Calculated properties

PBEsol run on YSi2 in R-3m, on the lattice of CaSi2 (remark: doubtful) finished: intraband plasma energy for polarisation parallel to the basal plane = 4.599 eV
r2SCAN run on cubic LiEuCdIn in F-43m finished: magnetic moment per atom = 0.00 μB per atom
HSE06+D3 run on WMoTe4 in P-6m2 finished: E_f = -0.24 eV atom⁻¹
r2SCAN run on orthorhombic Ba2Ge2HF in Amm2 finished: volumetric mass density = 4.96 g cm⁻³, E_coh = 3.96 eV atom⁻¹, DOS at the Fermi level = 0.296 per eV per atom
LDA run on cubic TiSiO4 in F-43m finished: E_f = -3.10 eV atom⁻¹
r2SCANh run on RbLiHfO3 in Cmcm finished: V/N = 14.7 Å^3/atom
PET-OMAD run on tetragonal CsCaOs4P4 in P4/mmm finished: (∂P/∂T)_V at room temperature (MLIP) = 2.14 MPa/K
r2SCAN run on rhombohedral MoGeC2 in R3m finished: resistivity–mean free path product in the basal plane = 15.99 10⁻¹⁶ Ω m², ρ0λ along c = 72.79 10⁻¹⁶ Ω m²
SevenNet-l3i5 (machine-learned potential) run on CuZnSe2 in Pmc21 finished: softest optical mode frequency at q = 0 (negative if unstable) = 47.41 cm-1
r2SCAN run on cubic Ni2Zn3 in P4132 finished: volumetric mass density = 8.48 g cm⁻³, formation energy ΔEcp relative to the most competing phases = 66 meV atom⁻¹, E_coh = 2.91 eV atom⁻¹, DOS at the Fermi level = 0.61 per eV per atom
PBE run on hexagonal ZrMoN2 in P-6m2 finished: E_f = -0.90 eV atom⁻¹
r2SCAN+rVV10 run on Ca(H2SO4)(SO4)·H2O in P-1 finished: E_f = -1.65 eV atom⁻¹
r2SCAN run on monoclinic MgTiO2(OH)2 in Pm finished: volumetric mass density = 3.38 g cm⁻³, formation energy ΔEcp relative to the most competing phases = 6 meV atom⁻¹, E_coh = 5.22 eV atom⁻¹
r2SCAN run on AlB2N2P in I-4m2 finished: E_f = -0.73 eV atom⁻¹
r2SCAN run on hexagonal Cs3GaTe3 in P63/m finished: formation energy ΔEcp relative to the most competing phases = 53 meV atom⁻¹
PBEsol+DMFT at 600 K, paramagnetic run on orthorhombic Fe3O4 in Imma, double counting: following, kelvin: 600 finished: DMFT band gap in the paramagnetic phase = 3.7 eV, maximum persistent local moment μ_loc (one Cartesian component, paramagnetic DMFT) = 4.7 Bohr magnetons, maximum root-mean-square z component of the instantaneous local moment in DMFT = 4.77 Bohr magnetons
PBE run on cubic Lu4OsFe6Ge6 in Im-3m finished: maximum local spin moment = 1.510 Bohr magnetons
r2SCAN+rVV10 run on CsNiCl3-type CsCdBr3 finished: magnetic moment per atom = 0.00 μB per atom
r2SCAN run on monoclinic RhSi3SbAs2 in Cm finished: ε_inf = 19.22
r2SCAN run on NaMnTe2 in Pc finished: volumetric mass density = 4.48 g cm⁻³, formation energy ΔEcp relative to the most competing phases = 166 meV atom⁻¹, E_coh = 2.80 eV atom⁻¹, DOS at the Fermi level = 0.18 per eV per atom [lab value: NaMnTe2 (P3m1): density = 4.068 g/cm³ (single crystal, X-ray density, single-crystal X-ray diffraction)]
PBEsol run on WC-type ZrTe finished: a-axis lattice constant = 3.736 Å, unit-cell edge length c = 3.854 Å, volumetric mass density = 7.799 g cm⁻³, mean NN distance = 2.893 Å [lab value: a = 3.763, c = 3.862 Å (diffraction)]
r2SCANh run on triclinic Cu2CoO4 in P-1 finished: maximum on-site magnetic moment = 0.68 Bohr magnetons, volume magnetization μ0M = 0.16 T, ferromagnetic stabilization energy relative to the lowest competing magnetic order = 480 meV per magnetic atom
r2SCAN run on orthorhombic MoReS2Te2 in Imm2, As substitutional on S (As_{S}) (next to 2 Mo and 1 Re), 25% As (remark: doubtful: the average over energy may be far from the value at the Fermi level itself, and can even change the other way) finished: density of electronic states g(E) within roughly 0.4 eV on either side of the Fermi level = 0.509 states/eV per atom
HSEsol run on NiAs-type BaO finished: theoretical Eg = 3.73 eV [lab value: BaO (Fm-3m): band gap = 4.2 eV (single crystal)]